r²SCAN run on tetragonal Cu4YCaSi4 (P4/mmm) finished: energy above hull = 0.0 meV/atom, cohesive energy = 4.58 eV/atom, states at Fermi level = 0.24 per eV per atom, unenhanced Sommerfeld coefficient = 5.7 mJ/(mol K²), density = 5.21 g/cm³
r2SCAN, harmonic run on orthorhombic Cd4Ge2O10 (Imm2) finished: ratio of the lowest phonon gap's upper edge to its lower (1 if there is no gap) by r2SCAN = 1.05, zero-point energy by r2SCAN = 62.8 meV per atom, vibrational entropy at 298 K by r2SCAN = 410 J/(mol K)
r²SCAN run on tetragonal RuRh3Ba8O16 (I4/mmm) finished: energy above hull = 0.0 meV/atom, cohesive energy = 5.22 eV/atom, states at Fermi level = 0.28 per eV per atom, unenhanced Sommerfeld coefficient = 18.5 mJ/(mol K²), density = 6.84 g/cm³
r²SCAN run on kotulskite (PdTe) finished: energy above hull = 23 meV/atom, cohesive energy = 3.54 eV/atom, states at Fermi level = 0.53 per eV per atom, unenhanced Sommerfeld coefficient = 2.48 mJ/(mol K²), density = 8.94 g/cm³, formation energy with spin-orbit coupling = -0.341 eV/atom; vs observed: cohesive energy 626 kJ/mol (heats of formation), Sommerfeld coefficient 6.3 mJ/(mol K²) (below 10 K, from the heat capacity, on a polycrystal), density 9.18 g/cm³ (kotulskite, nickeline type), formation enthalpy -39 kJ/mol, or -0.2 eV/atom (298 K)
r²SCAN run on monoclinic Pt2Ru3 (C2/m) finished: energy above hull = 63 meV/atom, cohesive energy = 6.02 eV/atom, states at Fermi level = 1.07 per eV per atom, unenhanced Sommerfeld coefficient = 12.60 mJ/(mol K²), density = 16.24 g/cm³, formation energy with spin-orbit coupling = 0.031 eV/atom
r2SCAN+rVV10 run on monoclinic NpU2Rb3S6 (C2/m) finished: energy above hull = 0.0 meV/atom, cohesive energy = 4.97 eV/atom, states at Fermi level = 0.11 per eV per atom, unenhanced Sommerfeld coefficient = 3.1 mJ/(mol K²), density = 5.66 g/cm³, formation energy with spin-orbit coupling = -1.780 eV/atom
r²SCAN run on monoclinic Co3GeSe5 (P2/m) finished: energy above hull = 26 meV/atom, cohesive energy = 3.72 eV/atom, states at Fermi level = 0.26 per eV per atom, unenhanced Sommerfeld coefficient = 5.40 mJ/(mol K²), density = 7.13 g/cm³
r²SCAN run on trigonal Ga2Ti4CO (P-3m1) finished: energy above hull = 62 meV/atom, cohesive energy = 5.57 eV/atom, states at Fermi level = 0.39 per eV per atom, unenhanced Sommerfeld coefficient = 7.28 mJ/(mol K²), density = 5.64 g/cm³